DFT results

With LDA (VWN), we obtain for NiB (Cmcm) a N(E) within ~0.2 eV of EF of 0.283 states/eV per atom and a mean Fermi speed of 4.783 10⁵ m/s.

Calculations on RuAl (P63/mmc) with DFT-LDA yield a N(E) within ~0.2 eV of EF of 0.695 states/eV per atom and a mean Fermi speed of 4.473 10⁵ m/s.

With WC, we obtain for a (100)-oriented surface of B19 TiPt (Pmma, #51) (4.6 Å film) a N(E) within ~0.2 eV of EF of 1.548 states/eV per atom.

Calculations on In2PtBi2 (C2/c, #15) with DFT (PBEsol) yield a N(E) within ~0.2 eV of EF of 0.447 states/eV per atom.

With DFT (PBE), we obtain for TaNbMo2 (P2/m, #10) a N(E) within ~0.2 eV of EF of 0.690 states/eV per atom and a mean Fermi speed of 5.929 10⁵ m/s.

With r2SCAN meta-GGA, we obtain for hcp La a N(E) within ~0.2 eV of EF of 1.550 states/eV per atom.

With DFT (PBEsol), we obtain for WGeTa (I4mm, #107) a N(E) within ~0.2 eV of EF of 0.728 states/eV per atom, a mean Fermi speed of 4.665 10⁵ m/s, a Voigt–Reuss–Hill shear modulus of 81.06 GPa, a VRH-averaged elastic modulus E of 216.9 GPa, a second-order elastic constant C11 of 311.2 GPa and a second-order elastic constant C12 of 172.5 GPa.

With DFT (PBEsol), we obtain for LaSi2Ge2 (P-3m1) (on the lattice of LaAl2Ge2) a N(E) within ~0.2 eV of EF of 0.564 states/eV per atom, an intraband plasma frequency ωp (isotropic average) of 5.073 eV, a bare in-plane plasma frequency ωp,ab of 5.102 eV, an unscreened plasma frequency along c of 5.014 eV, a ⟨ρλ⟩ (orientational average) of 12.17 10⁻¹⁶ Ω m² and a basal-plane resistivity scaling figure of merit (ρ0λ) of 11.97 10⁻¹⁶ Ω m².

Calculations on beta-MoB2 (R-3m) (+1.5% biaxial strain in the (0001) plane) with DFT (PBEsol) yield a N(E) within ~0.2 eV of EF of 0.309 states/eV per atom, an intraband plasma frequency ωp (isotropic average) of 6.066 eV, a bare in-plane plasma frequency ωp,ab of 5.417 eV, an unscreened plasma frequency along c of 7.189 eV, a ⟨ρλ⟩ (orientational average) of 9.135 10⁻¹⁶ Ω m² and a basal-plane resistivity scaling figure of merit (ρ0λ) of 10.71 10⁻¹⁶ Ω m².

In the lab, NbN (hexagonal epsilon, P63/mmc) shows a shear modulus of 201 GPa (ceramic, 300 K, ultrasonic measurements). In the lab, NbN (ε, hexagonal, P63/mmc) shows a Young's modulus of 480 GPa. With DFT (PBEsol), we obtain for δ′-NbN (P63/mmc, #194) a N(E) within ~0.2 eV of EF of 0.202 states/eV per atom, a mean Fermi speed of 4.722 10⁵ m/s, a Voigt–Reuss–Hill shear modulus of 212.4 GPa, a VRH-averaged elastic modulus E of 528.0 GPa, a second-order elastic constant C11 of 621.7 GPa and a second-order elastic constant C12 of 224.6 GPa.

Calculations on Li2PdSb (F-43m, #216) (on the lattice of Li2PdAl) with r2SCAN meta-GGA yield a N(E) within ~0.2 eV of EF of 0.263 states/eV per atom and a mean Fermi speed of 9.062 10⁵ m/s.

Calculations on AgAl (P3m1, #156) with DFT (PBE) (remark: doubtful) yield a N(E) within ~0.2 eV of EF of 0.302 states/eV per atom and a mean Fermi speed of 7.541 10⁵ m/s.